Calculated properties

crystal & space group & system & theory & remark & result & experimental value \\
\hline
orthorhombic Ca$_{6}$PtAu$_{5}$ & Cmmm, orthorhombic & - & DFT (r2SCAN) & - & absorption of a small sphere in water (400 to 700 nm) 33 μm²/μm³; absorption of a small sphere in water (700 to 1350 nm) 9.9 μm²/μm³ & - \\
amorphous Hf50La34Al16 oxynitride with 21% N & - & - & DFT (r2SCAN) & a learned potential made the glass & static dielectric constant 21.529 & - \\
MgMnTe2 & P-4m2 & - & r2SCAN+rVV10 & - & isochoric specific heat at 298 K 0.283 J/(g K) & - \\
Cm4Si3S12 & R3c & - & DFT (r2SCAN) & - & net moment 0.00 μB per formula unit & - \\
millerite (NiS) & R3m & - & DFT (r2SCAN) & - & colour CIELAB (L*) 79; colour CIELAB (a*) 0.00; colour CIELAB (b*) 3; colour CIELAB (C*) 3 & - \\
orthorhombic PtSnTe & Pca2$_{1}$, orthorhombic & (010)-oriented surface, Te termination above Pt & DFT (r2SCAN) & - & outer atoms move out from slab middle (Te) -0.02 Å & - \\
triclinic KFeHBP$_{2}$O$_{9}$ & P$\bar{1}$, triclinic & - & r2SCAN+U & - & shear modulus 39.6 GPa; Young's modulus 99.5 GPa; Poisson ratio 0.26; density 3.03 g/cm³; hydrostatic bulk modulus 64.3 GPa; universal anisotropy index 0.99 & density 3.031 g/cm³ (triclinic, single crystal, calculated from X-ray cell) \\
silicon-antimony-selenium glass (10 at.% Si, 30 at.% Sb and 60 at.% Se) & - & - & r2SCAN+rVV10 & a learned potential made the glass & density 4.677 g/cm³; Young's modulus 18.399 GPa; mean coordination 2.573; mean bond length 2.545 Å; formation energy -0.247 eV/atom & - \\
orthorhombic NaCdVO$_{4}$ & Cmcm, orthorhombic & - & DFT (r2SCAN) & - & rms displacement along one axis at 0 K (Na) 0.075 Å; rms displacement along one axis at 0 K (Cd) 0.039 Å; rms displacement along one axis at 0 K (V) 0.039 Å; rms displacement along one axis at 0 K (O) 0.064 Å & - \\
monoclinic ZrSnF$_{6}$ & P2/c, monoclinic & Sn self-interstitial, in the growth that favours it most & r2SCAN+rVV10 with HSE06 band edges & - & formation energy with Fermi level at valence band top (charge -2) 10.90 eV & - \\
monoclinic Be$_{2}$Sn$_{2}$As$_{3}$P & C2, monoclinic & at 300 K & DFT (r2SCAN) & - & frequency below which heat is carried (50%) 47 cm-1; frequency below which heat is carried (90%) 88 cm-1 & - \\
rhombohedral scandium trifluoride & R$\bar{3}$c, rhombohedral & - & DFT (r2SCAN) & without LO-TO splitting & highest zone-center phonon 637 cm⁻¹ & ScF3 (Pm-3m): highest zone-centre phonon 520 cm⁻¹ (powder, infrared absorption band) \\